DFT results

compound & space group & case & theory & remark & result & measured \\
\hline
Sr2Cu2ZrS5 & C2/m & - & phonons at Γ and the response to a field (r2SCAN) & - & static dielectric constant ε$_s$ (AMSET input) 25.5; ħω_po 27 meV & - \\
Ag$_2$O$_8$PdS$_2$ & P$\bar{1}$ & - & DFT-r2SCAN & - & occupation n_2p per O atom 4.9; band center ε_2p − E$_{VBM}$ of occupied O states -4.42 eV & - \\
AlSiSbN4 & R3 & - & DFT-PBEsol & - & m$_e$* 0.39 mₑ & - \\
Ag$_{10}$Ge$_{23}$Sb$_{11}$Te$_{56}$ glass & - & - & r2SCAN with HSE06's shift & a learned potential made the glass & n(1550 nm) 4.935 & - \\
silver aluminum selenide & P3m1 & uniaxial [1$\bar{1}$00] strain of +1.5% & MACE-MPA-0 (machine-learned potential) & - & E$_{strained}$ − E$_{unstrained}$ 0.602 meV/atom; uniaxial stress (tension positive) 0.541 GPa & - \\
Cd$_3$I$_3$Sb & Pm$\bar{3}$m & - & DFT-PBEsol & - & Poisson's ratio (Hill) 0.323; longitudinal acoustic velocity (polycrystalline average) 3.142 km/s; transverse acoustic velocity v$_T$ in polycrystalline form 1.606 km/s; elastic Debye temperature θ$_D$ 170.1 K & - \\
Bi$_2$MnSr & I4/mmm & - & r2SCAN+rVV10 & - & enthalpy of formation -0.6 eV per atom & - \\
Pd2NiAu & P4/mmm & (110) surface, 7.9 Å film & optB86b-vdW & - & electronic density of states near the Fermi level (within about 0.2 eV) 1.294 states/eV per atom; spin polarization P close to the Fermi level -70.06 %; largest on-site spin moment 0.937 μB & - \\
Au$_2$Ni$_3$Sn$_2$ & R$\bar{3}$m & - & DFT-r2SCAN & metallic, and in good metals electrons carry most of the heat & electron thermal conductivity k$_e$ at 300 K (WF law) 57 W/(m K); bulk modulus divided by modulus of rigidity 3.93; longitudinal elastic wave velocity (v$_l$) 3.96 km/s; shear sound velocity 1.73 km/s; mean sound velocity v$_m$ 1.95 km/s; Debye temperature T$_D$ 232 K; amorphous limit of the lattice thermal conductivity 0.66 W/(m K) & - \\
CrO$_{12}$W$_3$ & Cm & +1% (001) biaxial strain & DFT-PBEsol & - & average volume per atom 14 A^3/atom & - \\
Sr2Ru2Si2C & C2/m & - & DFT-r2SCAN & - & bulk modulus K 71 GPa & - \\
Ag$_2$BaS$_3$SeSi & P1 & electrons & r2SCAN with spin–orbit coupling & - & largest ratio of power factor to scattering time at 300 K with a thermopower of at least 100 μV/K in magnitude 2.3 ×10¹⁰ W/(m K² s); largest ratio of power factor to scattering time at 600 K with a thermopower of at least 100 μV/K in magnitude 7.2 ×10¹⁰ W/(m K² s) & - \\
Ba$_2$LaO$_6$Ta & P2$_1$/c & Mg on the La site & r2SCAN with HSE06 band edges & - & ε(0/−1) − E$_v$ 0.98 eV; E$_c$ − ε(0/−1) 4.11 eV & - \\
hexagonal lanthanum chloride & - & holes & r2SCAN with spin–orbit coupling & - & 600 K Seebeck coefficient when doped to 1e+18 carriers per cubic centimeter 787 μV K⁻¹; 600 K Seebeck coefficient when doped to 1e+19 carriers per cubic centimeter 589 μV K⁻¹; 600 K Seebeck coefficient when doped to 1e+20 carriers per cubic centimeter 391 μV K⁻¹; 600 K Seebeck coefficient when doped to 1e+21 carriers per cubic centimeter 198 μV K⁻¹ & - \\
Al$_2$O$_8$Sr$_3$Ti & P$\bar{3}$m1 & - & DFT-HSE06 & - & theoretical direct gap E$_g$^dir 4.16 eV; theoretical E$_{gap}$ with SO coupling 4.02 eV & - \\
Ti6ZnGa & Pm-3 & - & LDA (VWN) & - & electronic density of states near the Fermi level (within about 0.2 eV) 0.840 states/eV per atom & - \\
FrO$_8$P$_2$U & P$\bar{3}$m1 & - & DFT-HSE06 & - & theoretical direct gap E$_g$^dir 4.07 eV & - \\
C$_2$FeN$_2$S$_2$ & C2/m & uniaxial [100] strain of +0.75% & HISS & not the ground state & theoretical band-gap energy 3.6 eV & unstrained C2FeN2S2 (C2/m): band gap 3.2 eV (powder, diffuse reflectance) \\
CsCdBr3 & P63/mmc & Ba on Cs's site & r2SCAN+rVV10 with HSE06 band edges & - & unpaired-spin count for q = +1 0.00; unpaired-spin count for q = 0 1; unpaired-spin count for q = -1 0.00 & - \\
Ge$_8$SSe$_7$ & P$\bar{1}$ & antisite Se on the S sublattice, growth conditions giving the lowest defect formation energy & r2SCAN+rVV10 with HSE06 band edges & - & defect formation energy E^f for a mid-gap Fermi level -0.02 eV & - \\
B$_2$BaSe$_4$ & Cccm & B monovacancy & r2SCAN+rVV10 with HSE06 band edges & - & luminescence band width at 300 K for capture of an electron by the defect with charge 0 0.49 eV & - \\
RbFeGaF6 & P312 & - & rSCAN & doubtful: the cells may be in different spin or electronic states, so their differences needn't come from the stated change & theoretical band-gap energy 1.1 eV & - \\
HfO$_{10}$V$_2$W & P4 & - & DFT-PBEsol & without LO-TO splitting & highest-frequency Γ mode without LO–TO splitting 982 cm^-1 & - \\
BrCsF$_2$ & R$\bar{3}$m & - & MGGAC & - & m$_e$* 1.25 mₑ & - \\
NaUIBr4 & C2/m & - & DFT-HSE06 & - & theoretical direct gap E$_g$^dir 2.91 eV & - \\
Nb4IrPd3Si4 & Pm & neutral Pd-on-Nb antisite (site 2 of 4), 24-atom cell & DFT-r2SCAN & - & mean outward relaxation of the nearest neighbours around the defect -0.001 Å; maximum change in position of a host atom 0.079 Å & - \\
AlAuY & Pnma & - & DFT-r2SCAN & - & occupation n_4d per Y atom 2.1; occupied Y 4d band center relative to the Fermi level -2.44 eV; occupation n_5d per Au atom 9.5; occupied Au 5d band center relative to the Fermi level -5.41 eV; occupation n_3p per Al atom 2.5; occupied Al 3p band center relative to the Fermi level -2.65 eV & - \\
In$_2$Pd$_8$Zn & C2/m & - & DFT-r2SCAN & - & plasma frequency 4.72 eV; RMS Fermi velocity 6.10 ×10⁵ m/s; ρλ 14.7 ×10⁻¹⁶ Ω m²; minimum plasma frequency 4.16 eV; highest plasma frequency ω$_p$ in any direction 5.26 eV; ρλ along the most favorable axis 12.4 ×10⁻¹⁶ Ω m² & - \\
Heusler AlCu$_2$Hf & - & (100) surface plane, top layer a half layer of Cu, then HfAl & DFT-r2SCAN & - & surface energy per unit area 2.2 J/m² & - \\
Fe$_3$GaLa$_3$ & Cmcm & - & DFT-r2SCAN & - & density ρ 6.74 g/cm3 & - \\
BiPd$_4$Sb$_3$Sr$_2$ & P$\bar{4}$m2 & - & DFT-r2SCAN & - & Sr 4d PDOS at E$_F$ (states/eV/Sr atom) 0.32; Pd 4d PDOS at E$_F$ (states/eV/Pd atom) 0.26; Bi 6s PDOS at E$_F$ (states/eV/Bi atom) 0.026; Bi 6p PDOS at E$_F$ (states/eV/Bi atom) 0.39; Sb 5s PDOS at E$_F$ (states/eV/Sb atom) 0.047; Sb 5p PDOS at E$_F$ (states/eV/Sb atom) 0.46 & - \\
Cl$_2$HSc & P6$_3$/mmc & - & r2SCAN with spin–orbit coupling & - & valence-band spin-splitting energy 0.00 meV; valence-band spin-splitting coefficient α 0.00 eV Å; conduction-band spin splitting 0.00 meV; spin-splitting coefficient α for conduction electrons 0.00 eV Å & - \\